Computed values

CaSnO2S (space group P4mm) by r²SCAN (remark: without LO-TO splitting) → top zone-centre optical mode 609 1/cm
Zn6Sn3P8 (space group P-4m2) by r²SCAN → formation energy from the elements -0.20 eV atom⁻¹
intermetallic HfCo2Ga3 (space group P6/mmm) by r²SCAN → formation energy from the elements -0.28 eV atom⁻¹
W2Mo3Si3 (space group Ibam) by r²SCAN → C_abs/V of a small sphere in water (400–700 nm) 11 μm²/μm³, C_abs/V of a small sphere in water (700–1350 nm) 3.7 μm²/μm³
Li2HfO3 (space group C2/c), Li vacancy, site 4e at 0 0.92 0.25, in the growth that favours it most by r2SCAN with HSE06 band edges (remark: further charges may be stable) → midgap formation energy 0.12 eV
niobium manganese germanide NbMnGe (space group P-62m), neutral germanium vacancy defect, 1a site (0, 0, 0), Ge-rich conditions by r²SCAN → defect formation energy (no ionic relaxation) 3.45 eV, ΔM_tot 1.5 μ_B
Sr3SbAs (space group P21/c) by r2SCAN+rVV10 → bulk elastic modulus 34 GPa
intermetallic Cu2Al (space group I4/mmm), constrained to the Au2Al lattice by GGA-PBEsol → minimum optical phonon frequency ω_min at the Γ point (imaginary modes negative) 80.13 1/cm
copper selenide Cu3Se2 (space group R32) by GGA-PBEsol → V/N 16.2 Å^3/atom [measured: Cu3Se2 (P-421m): volume 17.56 Å³/atom (diffraction)]
intermetallic MnFe6Ga6 (space group Immm) by r²SCAN → D(E) averaged from about 0.4 eV below to about 0.4 eV above E_F 0.411 states/eV per atom, spin polarization around the Fermi energy -15.22 %, maximum site-projected spin moment 3.889 μ_B
Mg-Tschermak pyroxene (MgAl2SiO6) by r²SCAN → V/N 10.0 Å^3/atom
cesium rubidium thallium chloride CsRb2TlCl6 (space group R3) by GGA-PBEsol → modulus of rigidity (Hill average) 4.60 GPa, VRH Young's modulus 12.47 GPa, stiffness matrix element C11 23.90 GPa, stiffness matrix element C12 15.15 GPa, stiffness matrix element C13 11.52 GPa
Na3Ag3Sb2 (space group R-3m), +1% uniaxial strain along [0001] by MACE-MPA-0 (machine-learned potential) → minimum optical phonon frequency ω_min at the Γ point (imaginary modes negative) 44.46 1/cm
BaAg3Ge (space group I4mm), on the lattice of BaAg3Pb by r²SCAN → D(E) averaged from about 0.2 eV below to about 0.2 eV above E_F 0.426 states/eV per atom
Ti6Ge5 (space group Ibam) by r²SCAN → bulk elastic modulus 139 GPa
intermetallic Pd7In3 (space group C2/m) by r²SCAN → (ρλ)_max (worst transport axis) 23.5 ×10⁻¹⁶ Ω m²
intermetallic Cu7Ag (space group Pmmm) by RPBE (remark: relaxed again to a volume 8% larger than its try's) → DFT-RPBE adsorption energy E_ads of H -0.06 eV
Sr2Sb2O7 (space group Imma), O migration by the vacancy mechanism, charge: -2, path: the easiest by HSE06 on a learned potential's paths → diffusion energy barrier 0.64 eV
silver chromium fluoride Ag2CrF8 (space group P-1) by r²SCAN → modulus of rigidity 18.8 GPa, Young's modulus E 51.4 GPa, transverse contraction ratio 0.37, mass density 4.99 g/cm^3, K 60.5 GPa, universal anisotropy index A^U 6.2
amorphous SrTiO3, interstitial H, mean over sites by HSE (remark: this method missed its lab check; a learned potential made the glass; only 3 of 6 sites gave a value) → vertical (Franck–Condon) 0 → +1 transition level above the VBM 2.45 eV, vertical CTL (0 → +1) depth from the CBM 2.47 eV
Rb4HBr2Cl (space group P2/m) by r2SCAN+rVV10 → V/N 35.9 Å^3/atom
intermetallic Ca3Ag4Al7 (space group C2/m) by r²SCAN → formation energy from the elements -0.29 eV atom⁻¹
FeRhF6 (space group R-3) by r2SCAN+U → bulk elastic modulus 43 GPa
barium strontium technetium oxide BaSr2Tc3O9 (space group I4/mmm) by HSEsol → V/N 12.2 Å^3/atom
vanadium oxide VO3 (space group C2/m) by r2SCAN+rVV10 → 11 component of the elastic stiffness tensor in Voigt notation 157 GPa, 12 component of the elastic stiffness tensor in Voigt notation 83.4 GPa, 13 component of the elastic stiffness tensor in Voigt notation 9.2 GPa, 22 component of the elastic stiffness tensor in Voigt notation 205 GPa, 23 component of the elastic stiffness tensor in Voigt notation 12.3 GPa, 33 component of the elastic stiffness tensor in Voigt notation 12.8 GPa
intermetallic AgAu2 (space group Immm) by r²SCAN → DOS at the Fermi level 0.25 per eV per atom
F-43m SiGe(110) on P63/mmc LiO(11-20) by r2SCAN+rVV10 with HSE06 band edges → valence band step from LiO to SiGe 3.42 eV, conduction band step from LiO to SiGe 0.06 eV
Mg3NbFe8 (space group R3m) by r²SCAN → mean net atomic charge of Mg from Bader analysis 1.56 e, mean net atomic charge of Nb from Bader analysis 0.70 e, mean net atomic charge of Fe from Bader analysis -0.67 e
Cr3Ir (space group Pm-3n) by revPBE+D3 (remark: in its own antiferromagnetic order) → magnetic moment 0.00 μ_B/atom
permingeatite (Cu3SbSe4) by rev-vdW-DF2 → aggregate shear modulus 19.1 GPa, polycrystalline elastic modulus E 51.9 GPa, effective isotropic Poisson ratio 0.360, stiffness matrix element C11 78.6 GPa, stiffness matrix element C12 54.0 GPa, stiffness matrix element C13 53.4 GPa [measured: shear modulus 19 GPa (298 K), Young's modulus 53 GPa (298 K), Poisson's ratio 0.3 (polycrystal, 96.6% dense, 295 K, from measured sound velocities)]
Cu5F8 (space group C2/m) by r²SCAN → μ_0M_s 0.21 T, spin polarization of the density of states at the Fermi level -100 %
yttrium iron carbide YFeC2 (space group P4/nmm) by PET-OMat-S (machine-learned potential) → formation energy from the elements -0.27 eV atom⁻¹